Computed values

HSE06+D3 run on rhombohedral sulphur finished: mean atomic volume = 26.0 A^3/atom; vs experiment: volume 23.56 Å³/atom (183 K, diffraction)